[GGA-PBEsol] K2AlO2F [P-3m1] (remark: without LO-TO splitting): highest Γ-point phonon frequency = 654 cm^-1
[r2SCAN+rVV10 with HSE06 band edges] CoGa₃ (001) (P4₂/mnm)/Cu₂CdGeTe₄ (001) (I-42m) stack (remark: this method failed a lab check: a barrier's change between two metals on one substrate): Schottky barrier to the conduction band = 0.348 eV, Schottky barrier to the valence band = 0.177 eV
[HSE] zinc-blende gallium nitride, (001) in-plane biaxial strain of -2.4%, no out-of-plane cell relaxation: theoretical energy gap = 3.33 eV; vs expt.: unstrained GaN (zincblende, F-43m): band gap 3.3 eV (low temperature)
[r2SCAN+rVV10] V₂AlC (0001) (P6₃/mmc)/Hf₂S (0001) (P6₃/mmc): work of separation = 4.33 J/m^2, minimum distance across the interface d_min = 2.61 Å, contact potential difference (CPD) = 0.374 eV
[optPBE-vdW] ordered CoVSe₁.₅S₁.₅ [Pm, monoclinic], superlattice period 1 + 1: average volume per atom = 16.7 Å³ per atom
[rMS-RPBEl] lanthanum disilicide [I4₁/amd, tetragonal], same cell size and shape as YSi₂: theoretical energy gap = 0.00 eV; vs expt.: unstrained LaSi2 (I41/amd): band gap 0 eV (a metal, no gap)
[r²SCAN] sodium iridium oxide Na₄IrO₄ [I4/m, tetragonal], temp. 300 K: lattice thermal conductivity κL in the a direction = 4.8 W m-1 K-1, b-axis lattice thermal conductivity = 4.8 W m-1 K-1, κL,c = 4.2 W m-1 K-1
[r²SCAN] intermetallic ScZr₂ [Cmcm, orthorhombic]: pressure coefficient of the highest-frequency mode = 3.4 cm-1/GPa, −∂ln ν/∂ln V for the topmost phonon mode = 1.30, minimum mode Grüneisen parameter γ_min (ω ≥ 50 cm-1) = -0.2, bulk modulus = 82 GPa